* cadmium orthostannate (#55), +2.4% biaxial strain in the (100) plane, other dimensions held: MACE-MPA-0 (machine-learned potential) (remark: without LO-TO splitting) highest phonon wavenumber at q = 0 (without LO–TO splitting) 551 cm⁻¹
* YAgAuZn (F-43m): r2SCAN real relative permittivity (n² − k²) at 633 nm -11, imaginary permittivity ε″ at 633 nm 8.0
* ScGeSi (#63): r2SCAN (remark: metallic, and in good metals electrons carry most of the heat) K/G 1.33, longitudinal wave speed c_L 6.28 km s⁻¹, shear-wave speed c_s 3.85 km s⁻¹, average acoustic velocity 4.25 km s⁻¹, Debye characteristic temperature 486 K, minimal lattice thermal conductivity (k_min) 1.1 W/(m K)
* ferrous titanate (#2): HSE06 highest Γ-point phonon frequency without LO–TO splitting (HSE06) 706 cm⁻¹, maximum IR mode intensity calculated with HSE06 938 km/mol per formula unit, volume-normalised total infrared band strength at the HSE06 level 115.41 km/mol per Å³, fraction of the total IR intensity in the strongest line (HSE06) 15 % [measured: FeTiO3 (ilmenite, R-3): highest zone-centre phonon = 681.7 cm⁻¹ (300 K, Raman spectroscopy)]
* Pt5VP (#123): r2SCAN CIELAB lightness L* 80, redness (a*) 1, b* -3, C* (CIELAB color) 3
* Hf3Ti2S5Se5 (Cm), sheet, 2 layers: rVV10 cleavage energy E_cl 0.39 J/m²
* VW2Mo (Immm): r2SCAN main component V_zz of the EFG tensor at Mo -2.50 ×10²¹ V/m², Mo-site field-gradient asymmetry parameter 0.66, Mo quadrupolar coupling constant C_Q (absolute value) 1.33 MHz, frequency of the uppermost Mo NQR line 0.372 MHz
* Zn5In2S8 (I-4m2), -0.8% uniaxial strain along [110]: HSE06 atomic volume 21.9 Å³/atom